Ce2IrRh5B2 [I4/mmm] | DFT (PBEsol) | calculated energy band gap 0.00 eV
CsFe3(SeO3)2F6 [#164] | r2SCAN+U | Curie point 120 K | magnetic transition temperature from mean-field theory (MFT) 355 K | T_CW -440 K | width of the magnon spectrum 57 meV
TiGeSi [#15], neutral Si vacancy, Si-rich limit | r2SCAN meta-GGA (remark: ends as Ge on Si's site beside a vacancy of Ge) | formation energy before relaxation 2.26 eV | total magnetic moment change ΔM 0.0 μ_B
amorphous Si0.79B0.11Al0.1O1.45N0.297 | r2SCAN+rVV10 (remark: a learned potential made the glass) | mass density (ρ) 2.369 g/cm³ | Young's modulus (Y) 88.378 GPa | mean cation coordination number 3.866 | mean nearest-neighbour bond distance 1.635 Å | formation energy per atom -2.547 eV/atom
K2ScInO4 [#187], +2% (0001) biaxial strain, out-of-plane dimension fixed | r2SCAN meta-GGA (remark: doubtful) | hole eff. mass (directional harmonic avg.) 1.318 m0
InGaZnO4 (IGZO) [#10], H interstitial next to the H interstitial, chemically ordered alloy | HSE06 hybrid DFT (remark: shallow levels aren't counted) | charge state stable across the entire band gap 2 e
BaSrPd4Sn2 [P-6m2] | r2SCAN meta-GGA | atomic volume 25.0 Å³/atom
RbGdW2O8 [#15], at T = 600 K | r2SCAN meta-GGA | lattice component of thermal conductivity (κ_l) 1.7 W/(m·K) | κ_lat without phonon-isotope scattering 1.7 W/(m·K) | lattice thermal conductivity at a crystallite size of 100 nm 1.5 W/(m·K) | lattice thermal diffusivity 0.60 mm²/s | C_V 2.79 MJ/(m³ K) | heat-capacity-weighted anharmonic linewidth (% of frequency) 3.7
AsP [#12] | rVV10 | ΔE_f 0.05 eV/atom
Y2AlSi2 [Immm], -1% biaxial strain in the (001) plane | HSE06 hybrid DFT | atomic volume 20.0 Å³/atom; vs observed: unstrained Y2AlSi2 (Immm): volume 20.17 Å³/atom (diffraction)
RbFeF3 [#65] | r2SCAN+U shifted to the HSE06 gap | E_onset (direct absorption, α = 1/μm) 6.14 eV | calculated energy difference ΔE (absorption onset minus band gap) 2.03 eV | E_onset (direct absorption, α = 10/μm) 6.21 eV | linear absorption coefficient (direct transitions, 589 nm) 0.00 per μm | ideal solar cell efficiency for a 0.5 μm thick absorber with direct absorption only 0.0 %
Co3Ir2Si5 [#12] | HSE06 hybrid DFT (remark: doubtful: it includes the strain energy of another functional's geometry) | ΔE_f -0.30 eV/atom
CoNiSi4 [R-3m] | r2SCAN meta-GGA | high-frequency edge of the phonon DOS 437 cm-1 | phonon band centre 301 cm-1 | Debye temperature θ_D from the average phonon frequency 578 K | maximum phonon gap 0 cm-1 | vibrational zero-point energy 56.0 meV per atom | specific heat at constant volume at 298 K 0.542 J/(g K)
amorphous Ge9Sb15Te56S20 | r2SCAN+rVV10 (remark: a learned potential made the glass) | average BEC of Ge 2.74 e | average BEC of S -2.18 e | average BEC of Sb 3.09 e | average BEC of Te -0.56 e
CuCNS [P63mc], Si substituting for N, 1 in 8 | DFT (PBEsol) (remark: doubtful: the moment doesn't fit the electron count, so bands are partly filled on this k-mesh) | cell spin magnetic moment 0.645 μ_B | maximum atom-resolved spin moment 0.064 μ_B
SrCuGa [P63/mmc] | BEEF-vdW | atomic volume 24.8 Å³/atom
barium germanate (001) on a molybdenum diselenide (0001) substrate | r2SCAN+rVV10 | work of separation 0.329 J/m2 | shortest distance across the interface 3.01 Å | potential step due to the interface dipole -0.250 eV
NbFeSb (niobium iron antimonide) [#216], ε_biax = -3% in the (001) plane | r2SCAN meta-GGA | softest optical mode frequency at q = 0 (negative if unstable) 192.1 cm-1 | average lattice thermal conductivity at 300 K 34.87 W/(m·K) | lattice thermal conductivity κ_⊥ (normal to c) at 300 K 36.90 W/(m·K) | κ_L,c(300 K) 30.80 W/(m·K) | κ_l,avg (300 K, no isotope scattering) 35.26 W/(m·K); vs observed: unstrained NbFeSb (F-43m): thermal conductivity 14 W/(m K) (polycrystal, 295 K, laser flash), thermal conductivity 17 W/(m K) (polycrystal, 295 K)
Dy2Al3Si2 [#12], (001) surface, Si termination above Dy | r2SCAN meta-GGA | vertical relaxation of surface silicon (negative towards the centre of the slab) 0.08 Å
platinum monogermanide (011) on a trigonal praseodymium(III) oxide (01-11) substrate | r2SCAN+rVV10 (remark: this method failed a lab check: work of separation) | work of separation 1.09 J/m2
Sr2RhAg [#11] | r2SCAN meta-GGA | elastic stiffness C44 22.8 GPa | elastic stiffness C55 18.0 GPa | elastic stiffness C66 23.9 GPa | elastic stiffness C15 2.0 GPa | elastic stiffness C25 -1.2 GPa | elastic stiffness C35 -2.2 GPa
LuInO3 [P63cm] | r2SCAN meta-GGA | band gap pressure coefficient 15.5 meV/GPa | calculated derivative of the band gap with respect to ln V -2.58 eV | calculated volume deformation potential of the minimum direct band gap -2.08 eV | bulk modulus −V(∂P/∂V) 166 GPa
Fr2CrH4F10 [#14] | r2SCAN+U | energy above hull (E_hull) 0.0 meV per atom | calculated density 4.41 g/cm³ | formation energy per atom including spin-orbit coupling -2.367 eV/atom
Y2FeCo2 [Immm] | r2SCAN+DMFT at 600 K with a fixed double counting, paramagnetic, with an assumed rate for phonons | electrical resistivity ρ of the paramagnetic phase at 600 K from DMFT 117 uOhm cm | thermopower S (DMFT, PM phase, 600 K) 4 μV/K
Sr6PdPt [R-3] | r2SCAN meta-GGA (remark: metallic, and in good metals electrons carry most of the heat) | ratio of bulk to shear moduli (K/G) 1.78 | longitudinal speed of sound 2.92 km/s | v_t 1.65 km/s | average sound speed v_avg 1.84 km/s | Debye temperature (Θ_D) 156 K | minimum lattice thermal conductivity κ_min 0.28 W/(m·K)
amorphous (ZrO2)0.62(BaO)0.38 | r2SCAN+rVV10 (remark: a learned potential made the glass) | harmonic c_V at 500 K 0.444 J/(g K) | harmonic c_V at 600 K 0.456 J/(g K)
CeNI [#129] | r2SCAN shifted to the HSE06 gap + spin-orbit coupling | calculated energy difference ΔE (absorption onset minus band gap) 0.03 eV | E_onset (direct absorption, α = 10/μm) 2.32 eV | linear absorption coefficient (direct transitions, 589 nm) 3.1 per μm | ideal solar cell efficiency for a 0.5 μm thick absorber with direct absorption only 23.0 %
Ti3Mo2Ru2 [#166] | r2SCAN meta-GGA | atomic volume 15.0 Å³/atom
Al2CO [R-3m], at 300 K | r2SCAN meta-GGA | percentage ratio of third-order to harmonic forces under classical thermal sampling 12 | four-phonon scattering as a percentage of all scattering of heat-carrying phonons 7 | off-diagonal contribution to lattice thermal conductivity in percent 3
C40 chromium disilicide | r2SCANh | ΔE_f -0.14 eV/atom; vs observed: formation enthalpy -80 kJ/mol (298 K)
Fe4TiSi3 [#123], As on the Si site (site 1 of 3), 1 out of 12 | HSE06 hybrid DFT | calculated largest E_g near the Fermi energy 0.929 eV | calculated HOMO-LUMO energy gap ΔE_HL 0.000 eV
KF (potassium fluoride) [#225], conduction-band electrons | HSE06 + spin-orbit coupling | Seebeck coefficient at 300 K and a carrier concentration of 1e+18 cm⁻³ -416 μV/K | Seebeck coefficient at 300 K and a carrier concentration of 1e+19 cm⁻³ -224 μV/K | Seebeck coefficient at 300 K and a carrier concentration of 1e+20 cm⁻³ -74 μV/K